rhombohedral Ca2BiIrO6 [R-3] was studied in r²SCAN, where its heat of formation equals -1.89 eV per atom.

Within HSE12s, tetragonal Au2InSn [P4/mmm] (in the unit cell of Au2AgSn) (remark: doubtful) is found to have an average Fermi velocity of 10.29 10⁵ m/s.

The (100) face of orthorhombic InV2O5 [Cmcm] was studied in r²SCAN, where its γ_surf equals 1.08 J/m^2.

monoclinic Zr5NbC5 [C2/m] was studied in r²SCAN, where its NN Zr–C separation equals 2.25 Å and its NN Nb–C separation equals 2.30 Å.

trigonal TiSn3S7Te [P3m1] (uniaxial strain ε = +2.4% along [11-20]) was studied in rev-vdW-DF2 (remark: doubtful: the average over energy may be far from the value at the Fermi level itself, and can even change the other way), where its mean density of states in a window of roughly ±0.4 eV centred on E_F equals 0.347 states/eV per atom.

Within GFN1-xTB (tight binding), orthorhombic Ti4N3 [Cmmm] (remark: without LO-TO splitting) is found to have a highest-frequency Γ mode without LO–TO splitting of 402 cm^-1.

Within r2SCAN+rVV10 shifted to the HSE06 gap, rhombohedral IrSe2F [R3m] is found to have an ordinary refractive index at 589 nm of 3.80 and a refractive index at 589 nm for light polarized along c of 2.73.

Within r²SCAN, perovskite SrIrO3 [Pnma] is found to have a mean Bader charge on strontium atoms of 1.63 e, a mean Bader charge on iridium atoms of 1.73 e and a mean Bader charge on oxygen atoms of -1.12 e.

The (110) face of cubic WMnFeAl [F-43m] (4.1 Å slab) was studied in PBEsol+SOC, where its magnetization M equals 0.51 Bohr magnetons per atom.

C impurity at the P site of the TiN(001)/InP(001) heterointerface (at a coverage of 1.43 × 10¹⁴ atoms cm⁻²) was studied in r²SCAN (remark: the Fermi level reaches a band edge; an idealized interface; this method failed its lab check on Si and Ge), where its electron Schottky barrier height equals 0.92 eV and its Schottky barrier height for holes equals 0.11 eV.

orthorhombic Ta14WFe [Cmmm] was studied in r²SCAN, where its average volume per atom equals 17.5 Å^3/atom.

The V 2p3/2 core level of Ca3V2O8 [C2/m] was studied in HSE06, where its binding energy relative to the valence band maximum equals 513.85 eV.

KTlIn2I4 [P2/m] was studied in r2SCAN+rVV10, where its energy above hull (E_hull) equals 43 meV per atom, its cohesive energy E_c equals 2.62 eV per atom, its ρ equals 4.86 g cm⁻³ and its formation enthalpy with spin-orbit coupling equals -0.789 eV per atom.

Within HSEsol, spinel ZnSc2S4 is found to have a computed VBM–CBM gap of 1.43 eV. When it is measured, the band gap is 2.07 eV (powder, diffuse reflectance).

Within HISS, cubic TaRuFeZn [F-43m] (remark: doubtful: the result may have an error that comes from the set-up or the analysis) is found to have a minimum optical phonon frequency ω_min at the Γ point (imaginary modes negative) of -191.3 cm^-1.

monoclinic ZnSnP4O12 [C2/c] was studied in r²SCAN, where its mean Bader charge on zinc atoms equals 1.53 e, its mean Bader charge on tin atoms equals 1.62 e, its mean Bader charge on phosphorus atoms equals 3.88 e and its mean Bader charge on oxygen atoms equals -1.55 e.